Simulation summary

At the PBEsol+DMFT level, the (110) face of tetragonal MnFeAl (I4mm, #107) (9.4 Å film) shows a γ_el of 30.30 mJ/(mol K²).
According to r2SCAN, harmonic, at constant volume, orthorhombic YCoNi (Imma, #74) has a r2SCAN harmonic phonon heat capacity at 298 K of 71.1 J/(mol K).
According to r2SCAN meta-GGA, BaZnSnF6 (P3) has a vibrational entropy S_vib at T = 50 K of 36.0 J/(mol K), a vibrational entropy S_vib at T = 100 K of 99.0 J/(mol K), a vibrational entropy S_vib at T = 200 K of 207.0 J/(mol K), a vibrational entropy S_vib at T = 298 K of 284.4 J/(mol K), a vibrational entropy S_vib at T = 600 K of 432.9 J/(mol K) and a vibrational entropy S_vib at T = 1000 K of 546.3 J/(mol K).
According to r2SCAN, quasi-harmonic to first order, at constant pressure, with the electrons' part, if any, Ni3Sb (Pm-3m) has a r2SCAN isobaric heat capacity at 300 K of 100.0 J/(mol K).
According to r2SCAN+rVV10, monoclinic Ag2HgSnTe3S (Cm, #8) has a constant-volume heat capacity at 50 K of 105.6 J/(mol K), a constant-volume heat capacity at 100 K of 156.8 J/(mol K), a constant-volume heat capacity at 200 K of 185.6 J/(mol K), a constant-volume heat capacity at 298 K of 192.8 J/(mol K), a constant-volume heat capacity at 600 K of 197.6 J/(mol K) and a constant-volume heat capacity at 1000 K of 199.2 J/(mol K).
According to r2SCAN meta-GGA, monoclinic Mn2RhIr6 (C2/m, #12) has an E above hull of 27 meV atom⁻¹, a cohesive energy of 6.27 eV per atom, a total DOS at the Fermi energy of 0.88 per eV per atom, a γ_band of 18.72 mJ/(mol K²), a ρ of 18.03 g/cc and a formation energy E_f calculated with spin–orbit coupling (SOC) of -0.207 eV per atom.
At the r2SCAN meta-GGA level, BaSr2Ca2F10 (I4/mmm) shows a vibrational entropy S_vib at T = 50 K of 24 J/(mol K), a vibrational entropy S_vib at T = 100 K of 104 J/(mol K), a vibrational entropy S_vib at T = 200 K of 273 J/(mol K), a vibrational entropy S_vib at T = 298 K of 400 J/(mol K), a vibrational entropy S_vib at T = 600 K of 648 J/(mol K) and a vibrational entropy S_vib at T = 1000 K of 836 J/(mol K).
According to DFT (PBEsol), tetragonal niobium trialuminide (NbAl3) (P4/mmm, #123) has a S at 298.15 K of 107.40 J/(mol K).
According to r2SCAN meta-GGA, V5WMo2 (Pbam) has an E above hull of 81 meV atom⁻¹, a cohesive energy of 5.34 eV per atom, a total DOS at the Fermi energy of 0.78 per eV per atom, a γ_band of 14.80 mJ/(mol K²), a ρ of 9.20 g/cc and a formation energy E_f calculated with spin–orbit coupling (SOC) of -0.013 eV per atom.
At the PBEsol+DMFT level, tetragonal Ti2Ge (I4/mcm, #140) (on the lattice of Hf2Ge) shows a γ_el of 5.679 mJ/(mol K²).
At the r2SCAN meta-GGA level, hexagonal SrIn2N2 (P6_3/mmc, #194) shows a vibrational entropy S_vib at T = 50 K of 11.5 J/(mol K), a vibrational entropy S_vib at T = 100 K of 40.5 J/(mol K), a vibrational entropy S_vib at T = 200 K of 93.5 J/(mol K), a vibrational entropy S_vib at T = 298 K of 134.0 J/(mol K), a vibrational entropy S_vib at T = 600 K of 214.0 J/(mol K) and a vibrational entropy S_vib at T = 1000 K of 276.5 J/(mol K).
According to PBEsol+DMFT, Mo2Ir3Co3 (P-6m2) has a γ_el of 29.376 mJ/(mol K²).
At the PBEsol+DMFT level, A15 Cr3Pt (Pm-3n) (at 10 GPa) shows a γ_el of 21.448 mJ/(mol K²).
At the PBEsol+DMFT level, Ti3AlO (Cmcm) shows a γ_el of 9.780 mJ/(mol K²).
At the PBEsol+DMFT level, orthorhombic ScZrNi4Ga2 (Amm2, #38) shows a γ_el of 15.608 mJ/(mol K²).
At the r2SCAN meta-GGA level, monoclinic YCu3Si2 (C2/m, #12) shows an E above hull of 56 meV atom⁻¹, a cohesive energy of 4.66 eV per atom, a total DOS at the Fermi energy of 0.25 per eV per atom, a γ_band of 3.60 mJ/(mol K²) and a ρ of 6.13 g/cc.
At the PBEsol+DMFT level, Co7Ag (Fmm2) (+3% biaxial strain in the (001) plane) shows a γ_el of 173.20 mJ/(mol K²).
According to r2SCAN, harmonic, at constant volume, Ag (Cmcm) has a r2SCAN harmonic phonon heat capacity at 298 K of 24.4 J/(mol K). In the lab, Ag (fcc, Fm-3m) shows a heat capacity of 25.3 J/(mol K) (293 K).
At the PBEsol+DMFT level, orthorhombic cobalt monoboride (CoB) (Pnma, #62) shows a γ_el of 0.612 mJ/(mol K²). Measurements on it find a Sommerfeld coefficient of 0.66 mJ/(mol K²).
At the r2SCAN meta-GGA level, orthorhombic TiPdPt (Pnma, #62) shows an E above hull of 20 meV atom⁻¹, a cohesive energy of 5.66 eV per atom, a total DOS at the Fermi energy of 0.56 per eV per atom, a γ_band of 3.96 mJ/(mol K²), a ρ of 12.73 g/cc and a formation energy E_f calculated with spin–orbit coupling (SOC) of -0.827 eV per atom.
At the r2SCAN meta-GGA level, tetragonal TlPrMo2O8 (P4/nnc, #126) shows a constant-volume heat capacity at 50 K of 66 J/(mol K), a constant-volume heat capacity at 100 K of 128 J/(mol K), a constant-volume heat capacity at 200 K of 196 J/(mol K), a constant-volume heat capacity at 298 K of 230 J/(mol K), a constant-volume heat capacity at 600 K of 275 J/(mol K) and a constant-volume heat capacity at 1000 K of 289 J/(mol K).
At the r2SCAN+rVV10 level, Sn(SCN)F (Pnma) shows a constant-volume heat capacity at 50 K of 37.0 J/(mol K), a constant-volume heat capacity at 100 K of 64.0 J/(mol K), a constant-volume heat capacity at 200 K of 89.0 J/(mol K), a constant-volume heat capacity at 298 K of 100.0 J/(mol K), a constant-volume heat capacity at 600 K of 112.5 J/(mol K) and a constant-volume heat capacity at 1000 K of 118.5 J/(mol K).
According to r2SCAN meta-GGA, tetragonal Ti3Mn4Ga (P4/mmm, #123) has a cohesive energy of 3.91 eV per atom, a total DOS at the Fermi energy of 0.90 per eV per atom, a γ_band of 16.96 mJ/(mol K²) and a ρ of 6.18 g/cc.
According to r2SCAN meta-GGA, B20-type manganese monogermanide (MnGe) has a specific heat c at T = 300 K of 0.394 J g⁻¹ K⁻¹ and an electronic specific heat C_el of 0.6 J/(mol K).
At the r2SCAN meta-GGA level, monoclinic Y2RhGe2 (C2/m, #12) shows an E above hull of 0.0 meV atom⁻¹, a cohesive energy of 5.32 eV per atom, a total DOS at the Fermi energy of 0.40 per eV per atom, a γ_band of 4.70 mJ/(mol K²) and a ρ of 6.86 g/cc.
At the r2SCAN meta-GGA level, La (P6/mmm) shows an E above hull of 12 meV atom⁻¹, a cohesive energy of 3.92 eV per atom, a total DOS at the Fermi energy of 1.40 per eV per atom, a γ_band of 3.30 mJ/(mol K²) and a ρ of 6.19 g/cc. In experiments on La (P63/mmc), the cohesive energy is 431 kJ/mol (heat of atomisation) and the Sommerfeld coefficient is 9.45 mJ/(mol K²). In experiments on La (hcp, P63/mmc), the density is 6.17 g/cm³.
At the r2SCAN meta-GGA level, tetragonal Mg5Rh2ZnIn2 (P4/mbm, #127) shows an E above hull of 114 meV atom⁻¹, a cohesive energy of 2.84 eV per atom, a total DOS at the Fermi energy of 0.41 per eV per atom, a γ_band of 9.7 mJ/(mol K²) and a ρ of 5.47 g/cc.
According to PBEsol+DMFT, the (10-10) face of hexagonal Hf3Co2Au3 (P-62m, #189) (6.0 Å film) has a γ_el of 17.384 mJ/(mol K²).
According to r2SCAN meta-GGA, MgSc3Hf2N6 (C2/m) has an E above hull of 18 meV atom⁻¹, a cohesive energy of 6.60 eV per atom, a total DOS at the Fermi energy of 0.13 per eV per atom, a γ_band of 3.6 mJ/(mol K²), a ρ of 7.34 g/cc and a formation energy E_f calculated with spin–orbit coupling (SOC) of -1.996 eV per atom.
According to r2SCAN meta-GGA, cubic RhPtZnIn (F-43m, #216) has an E above hull of 66 meV atom⁻¹, a cohesive energy of 4.26 eV per atom, a total DOS at the Fermi energy of 0.57 per eV per atom, a γ_band of 5.36 mJ/(mol K²), a ρ of 12.88 g/cc and a formation energy E_f calculated with spin–orbit coupling (SOC) of -0.491 eV per atom.
At the PBEsol+DMFT level, monoclinic RhCo6 (C2/m, #12) (+0.5% biaxial strain in the (001) plane) shows a γ_el of 100.24 mJ/(mol K²).
At the r2SCAN meta-GGA level, tetragonal LaScZn (P4/nmm, #129) shows an E above hull of 29 meV atom⁻¹, a cohesive energy of 3.39 eV per atom, a total DOS at the Fermi energy of 0.77 per eV per atom, a γ_band of 5.46 mJ/(mol K²) and a ρ of 5.26 g/cc.